Calculated properties

Compound & Symmetry & System & Method & Result & expt. \\
\hline
ZrSnS$_3$ & Pnma & N$_{S}$, site 4c at 0.01 0.25 0.89, in the growth that favours it most & r²SCAN+rVV10 with HSE06 band edges & formation energy with Fermi level at valence band top (charge 0) 1.62 eV; formation energy with Fermi level at valence band top (charge -1) 1.64 eV & - \\
Zr$_2$PtS$_6$ & P$\bar{3}$1m & - & PET-MAD-S 1.6+D3(BJ) (machine-learned potential) & volume 21.9 Å³/atom & - \\
Ir$_5$In$_6$ & Immm & - & r²SCAN & states at Fermi level with spin-orbit coupling 0.34 per eV per atom & - \\
Ba$_2$Pt$_6$ZnGe & C2/m & - & r²SCAN & elastic constant (C44) 36.2 GPa; elastic constant (C55) 30.2 GPa; elastic constant (C66) 48.9 GPa; elastic constant (C15) -5.2 GPa; elastic constant (C25) -14.1 GPa; elastic constant (C35) -3.1 GPa & - \\
AgCu$_8$Se$_6$ & R$\bar{3}$ & - & r²SCAN & mean interband ε2 from 800 to 2500 nm 6.6 & - \\
Tl3TaO4 & P63/m & - & r²SCANh & computed least direct gap 2.84 eV; computed band gap with spin-orbit coupling 2.68 eV; density 7.24 g/cm³; energy above competing phases 4 meV/atom & - \\
copper diselenide & Pnnm & (100) facet, terminated by Se over Cu & r²SCAN & tensile surface stress averaged over directions 1.1 N/m & - \\
Cs$_3$Cu$_2$Br$_5$ & Pnma & - & r²SCAN+rVV10 & volume 34.6 Å³/atom & volume = 35.68 Å³/atom (diffraction) \\